We ran r2SCAN+U on Cr₂CsK₂O₈Yb (Cm) and found that its energy above hull is 54 meV/atom, its states at Fermi level is 0.27 per eV per atom, its unenhanced Sommerfeld coefficient is 8.8 mJ/(mol K²), its density is 4.39 g/cm³ and its formation energy with spin-orbit coupling is -2.334 eV/atom.
When Cd₉K₁₄Tl₂₁ (P6̄2m) is calculated with r²SCAN, the energy above hull is 0.0 meV/atom, the cohesive energy is 1.66 eV/atom, the states at Fermi level is 0.17 per eV per atom, the unenhanced Sommerfeld coefficient is 17.6 mJ/(mol K²), the density is 6.47 g/cm³ and the formation energy with spin-orbit coupling is -0.205 eV/atom.
When a film with its surfaces parallel to the (001) planes of CoRh₂Te₄ (~12 Å thick, indexed on the ordered crystal's axes) is calculated with PBEsol+DMFT, the electronic heat capacity coefficient γ is 15.876 mJ/(mol K²).
We ran r²SCAN on VNiRhPt (I-4m2) and found that its energy above hull is 5 meV/atom, its cohesive energy is 5.54 eV/atom, its states at Fermi level is 0.82 per eV per atom, its unenhanced Sommerfeld coefficient is 7.68 mJ/(mol K²), its density is 12.92 g/cm³ and its formation energy with spin-orbit coupling is -0.429 eV/atom.
When gamma-GaSe (R3m) is calculated with r2SCAN+rVV10, the volume at 300 K is 24.76 Å³/atom, the density at 300 K is 4.99 g/cm³, the static bulk modulus is 26 GPa, the bulk modulus at 0 K is 25 GPa, the bulk modulus at 300 K is 24 GPa and the heat capacity at constant pressure at 300 K is 47.2 J/(mol K). When GaSe (P-6m2) is measured, the bulk modulus is 28.6 GPa (the Reuss average, which is a lower bound, from measured elastic constants). When GaSe (P63/mmc) is measured, the volume is 24.13 Å³/atom (diffraction). When GaSe (hexagonal, layered) is measured, the density is 5.03 g/cm³. When GaSe (phase not stated) is measured, the heat capacity is 48.6 J/(mol K) (single crystal, 298.15 K, calorimetry).
When SrY2Pt9 (R-3m) is calculated with r²SCAN, the energy above hull is 33 meV/atom, the cohesive energy is 6.03 eV/atom, the states at Fermi level is 0.72 per eV per atom, the unenhanced Sommerfeld coefficient is 20.4 mJ/(mol K²), the density is 15.01 g/cm³ and the formation energy with spin-orbit coupling is -0.908 eV/atom.
We ran PET-OMAD-S (machine-learned potential) on Ga₂NSc₆ (Fm3̄m) and found that its lowest optical phonon at the zone centre (negative if imaginary) is 71.43 cm⁻¹, its mean linear thermal expansion coefficient at 300 K is 11.03 10⁻⁶/K, its mean Grüneisen parameter at 300 K is 1.292, its heat capacity at constant pressure at 300 K is 206.01 J/(mol K) and its entropy at 298.15 K is 262.44 J/(mol K).
We ran PBEsol+DMFT on NiPt₂Si (Fmmm) and found that its electronic heat capacity coefficient γ is 3.308 mJ/(mol K²).